Calculated properties

Al4PdRhSr2 (Amm2)
functional: DFT (r2SCAN)
mean net atomic charge of Sr from Bader analysis: 1.34 e
mean net atomic charge of Rh from Bader analysis: -3.59 e
mean net atomic charge of Pd from Bader analysis: -3.00 e
mean net atomic charge of Al from Bader analysis: 0.98 e

Fm-3m TiC (100)/F-43m AlP (110)
functional: r2SCAN+rVV10 with HSE06 band edges
remark: this method failed a lab check: a barrier's change between two metals on one substrate
E_c − E_F at the interface: 0.156 eV
E_F − E_v at the interface: 2.11 eV

InCo2Ti3 (P4/mmm)
functional: DFT (r2SCAN)
titanium 3d occupation number per atom: 2.9
normalized first moment of the occupied Ti 3d projected density of states about E_F: -1.87 eV
cobalt 3d occupation number per atom: 7.8
normalized first moment of the occupied Co 3d projected density of states about E_F: -2.47 eV
indium 5s occupation number per atom: 1.1
normalized first moment of the occupied In 5s projected density of states about E_F: -6.20 eV

La2Pt4Ge3Bi (P-4m2)
functional: DFT (r2SCAN)
lanthanum 5d density of states at the Fermi energy per eV per lanthanum atom: 0.71
lanthanum 4f density of states at the Fermi energy per eV per lanthanum atom: 0.11
platinum 5d density of states at the Fermi energy per eV per platinum atom: 0.38
germanium 4s density of states at the Fermi energy per eV per germanium atom: 0.059
germanium 4p density of states at the Fermi energy per eV per germanium atom: 0.49
bismuth 6s density of states at the Fermi energy per eV per bismuth atom: 0.074

Au3Ag13 (Amm2)
functional: DFT (r2SCAN)
g(E_F): 0.24 per eV per atom

YRuZn2 (P21/m)
functional: DFT (r2SCAN)
principal EFG component V_zz at the Zn site: 3.69 ×10²¹ V/m²
η_Q(Zn): 0.82
magnitude of e²qQ/h at the Zn site: 10.9 MHz
highest ν_NQR(Zn): 2.97 MHz

C30H24CdN4O8 (P-1)
functional: r2SCAN+rVV10
modulus of rigidity (G): 7.0 GPa
tensile modulus: 18.5 GPa
Poisson ratio (ν): 0.33
calculated density: 1.73 g/cm3
hydrostatic bulk modulus: 12.6 GPa
universal elastic anisotropy (A_U): 12

Ga substituting for Si at the Si(001)/SiO2 interface (abrupt model), 1.69×10¹⁴ per cm²
functional: DFT (r2SCAN)
remark: a nearly equal site gives another shift; energies inside the insulator are largely the cost of charging the slab; an idealized interface; this method failed its lab check
interstitial site energy in the bulk-like region of SiO2, referenced to the main interfacial site: 1.99 eV

SnCr2Cs3Cl9 (C2)
functional: r2SCAN+U+rVV10
magnetic polarization J: 0.22 T

Al2AuRu (Cmmm)
functional: DFT (r2SCAN)
cell volume per atom: 14 Å^3/atom

Ni7Sr3B2 (R-3m)
functional: DFT (r2SCAN)
nickel 3d occupation number per atom: 8.9
normalized first moment of the occupied Ni 3d projected density of states about E_F: -1.92 eV
boron 2p occupation number per atom: 2.8
normalized first moment of the occupied B 2p projected density of states about E_F: -4.11 eV

magnesium sulphide (P6_3mc)
functional: DFT-PBEsol
cell volume per atom: 23 Å^3/atom
observed: MgS (Fm-3m): volume 17.61 Å³/atom (diffraction)

Fe2PtGa3 (P4/mmm)
functional: PBEsol+DMFT
long-time d-shell moment in the paramagnet (maximum over sites): 0.424 Bohr magnetons
maximum short-time (τ = 0) d-shell moment: 1.756 Bohr magnetons
quasi-particle mass in units of the bare band mass: 1.528

wurtzite magnesium telluride, +1.8% shear strain between [1-100] and [11-20]
functional: TASK
orientationally averaged effective hole mass (harmonic average): 0.613 m0

Al4Rh5Fe (P4/mmm)
functional: DFT (r2SCAN)
imaginary part of the interband dielectric function at 3 eV: 16
imaginary part of the interband dielectric function at 5 eV: 5.3

MgBa5 (P4/mmm)
functional: hybrid DFT (HSE06)
near-Fermi-level density of states (DOS, window half-width ≈ 0.2 eV): 1.122 states/eV per atom
Hill shear modulus: 6.63 GPa
polycrystalline Young's modulus (Hill): 16.24 GPa
E − E(C2/m): -21.05 meV atom⁻¹
isotropic Poisson ratio (VRH): 0.225
aggregate compressional wave velocity V_P: 2.381 km s⁻¹